Simulation summary

| crystal | symmetry | system | theory | entropy (298.15 K) [J/(mol K)] | measured |
|---|---|---|---|---|---|
| lithium metatantalate (LiTaO3) | P6322 | - | GGA-PBEsol | 84.70 | LiTaO3 (hexagonal, R3c): standard entropy = 90 J/(mol K) (298 K) |
| delafossite CuAlO2 | R-3m | at 4 GPa | PET-OMAD-S (machine-learned potential) | 65.48 | CuAlO2 (R-3m) at ambient pressure: standard entropy = 67 J/(mol K) (298 K) |
| AlBAs2 | R3m | - | PET-OMAD-S (machine-learned potential) | 91.64 | - |
| hcp Ru | P63/mmc | at 3 GPa | PET-OMAD-S (machine-learned potential) | 26.42 | Ru (P63/mmc) at ambient pressure: standard entropy = 28.5 J/(mol K) (298.15 K, evaluated compilation) |
| LiIr | P-6m2 | - | GGA-PBEsol | 54.28 | - |
| delafossite CuGaO2 | R-3m | at 5 GPa | PET-OMAD-S (machine-learned potential) | 83.24 | CuGaO2 (R-3m) at ambient pressure: standard entropy = 83.3 J/(mol K) (298 K) |
| sudburyite (palladium monoantimonide) (PdSb) | P63/mmc | - | GGA-PBEsol | 84.16 | - |
| AgAl | P-6m2 | - | GGA-PBEsol | 71.22 | - |